r²SCAN gives tetragonal BaSe2Te [P-42_1m] a volume per atom of 30.4 Å3/atom.

HSE predicts that tetragonal Rb2PoI6 [I4/m] has a computed minimum direct band gap of 2.62 eV, a computed band gap including spin-orbit coupling of 1.54 eV and a computed minimum direct band gap with spin-orbit coupling of 1.66 eV.

r²SCAN+rVV10 gives monoclinic C7H4O2SZn [C2/c] a number of electrons in occupied 3d states per Zn atom of 10, a centre of gravity of the occupied Zn 3d states with respect to the top of the valence band of -5.26 eV, a number of electrons in occupied 1s states per H atom of 0.7, a centre of gravity of the occupied H 1s states with respect to the top of the valence band of -5.85 eV, a number of electrons in occupied 2p states per C atom of 2.7 and a centre of gravity of the occupied C 2p states with respect to the top of the valence band of -4.94 eV.

r²SCAN gives trigonal GaAgCaF6 [P-31c] (remark: has imaginary modes) a softest phonon mode frequency (negative if unstable) of -21 cm-1, a max. phonon frequency of 540 cm-1 and a highest LO phonon frequency at Γ of 540 cm-1.

r²SCAN+U gives monoclinic NiCaBaF7 [P2_1/c] a me* (DOS) of 12 m₀, an effective density of states at the conduction band edge at 300 K of 1e+21 per cm³, a ΔE to next CB (same spin) of 0.01 eV, a hole mass of 26 m₀, a hole DOS mass mdh of 18 m₀ and a Nv at 300 K of 1.9e+21 per cm³.

r²SCAN gives tetragonal AlCrTi2 [P4/mmm] a T_ord (mean field) of 549 K, a Curie–Weiss θ of 422 K and a width of the magnon spectrum of 353 meV.

r²SCAN predicts that orthorhombic IrNiW2 [Pmm2] has a resistivity–mean free path product along the worst axis of 13.2 ×10⁻¹⁶ Ω m².

r²SCAN gives cubic Al4Pt4Ca3 [I-43m] an unsigned quadrupole coupling constant (QCC) of Al of 1.16 MHz and a maximum aluminum nuclear quadrupole resonance (NQR) frequency of 0.349 MHz.

HSE gives LuMnO3 [P63cm] a computed minimum direct band gap of 2.64 eV. When LuMnO3 (P63cm) is measured, the smallest direct gap is 1.5 eV (film, direct Tauc plot).

r²SCAN+rVV10 predicts that BiSbSeBr [R-3m] has a net magnetization of 0.00 μB/atom.

r²SCAN gives cubic TmHO [F-43m] (temperature: 300) a lattice contribution to the thermal conductivity at 300 K, maximized over direction (Boltzmann equation, r2SCAN functional) of 37.02 W/m-K, an isotropic average of the lattice thermal conductivity tensor at 300 K without isotopic disorder (phonon Boltzmann equation, r2SCAN meta-GGA) of 37.04 W/m-K, a 4-phonon to total scattering rate ratio for heat-carrying modes (phonon BTE, r2SCAN, 300 K) of 7.5 %, a Λ50 at 300 K (phonon BTE, r2SCAN) of 99.2 nm, an a-axis lattice thermal conductivity at 300 K (r2SCAN, phonon BTE) of 37.02 W/m-K and a lattice thermal conductivity along the b axis at 300 K (BTE, r2SCAN) of 37.02 W/m-K.

a dielectric-dependent hybrid+SOC gives the interface of LaScO3 with SrSnO3, pseudomorphic on LaScO3(001) a valence band offset ΔEv (positive if lower in SrSnO3) of 0.590 eV, a computed energy gap of LaScO3 of 6.17 eV and a computed energy gap of SrSnO3 of 4.25 eV.

r²SCAN+SOC predicts that p-type conduction in rhombohedral LuKS2 [R-3m] has a 600 K Seebeck coefficient when doped to 1e+18 carriers per cubic centimeter of 631 μV K⁻¹, a 600 K Seebeck coefficient when doped to 1e+19 carriers per cubic centimeter of 434 μV K⁻¹, a 600 K Seebeck coefficient when doped to 1e+20 carriers per cubic centimeter of 247 μV K⁻¹ and a 600 K Seebeck coefficient when doped to 1e+21 carriers per cubic centimeter of 92 μV K⁻¹.

r²SCAN+rVV10 gives amorphous In65Zn18Ga11Si6 oxide (remark: a learned potential made the glass) a mean Born effective charge of gallium of 3.02 e, a mean Born effective charge of indium of 3.24 e, a mean Born effective charge of oxygen of -2.10 e, a mean Born effective charge of silicon of 3.33 e and a mean Born effective charge of zinc of 2.15 e.

r²SCAN with HSE06 band edges predicts that S on the B site (SB) in monoclinic CuBSeS [Cc] (in the growth environment that most promotes this defect) has an E_f(q = -1, EF = E_VBM) of 4.65 eV, an E_f(q = -2, EF = E_VBM) of 6.35 eV and an E_f(q = -3, EF = E_VBM) of 8.52 eV.

r²SCAN+rVV10 with dielectric-dependent hybrid r²SCAN band edges gives a film of AgGaSe2(101) on CuInSe2(101) (remark: not checked against measurements) a valence band offset ΔEv (positive if lower in CuInSe2) of -0.46 eV and a conduction band offset ΔEc (positive if lower in CuInSe2) of 0.37 eV.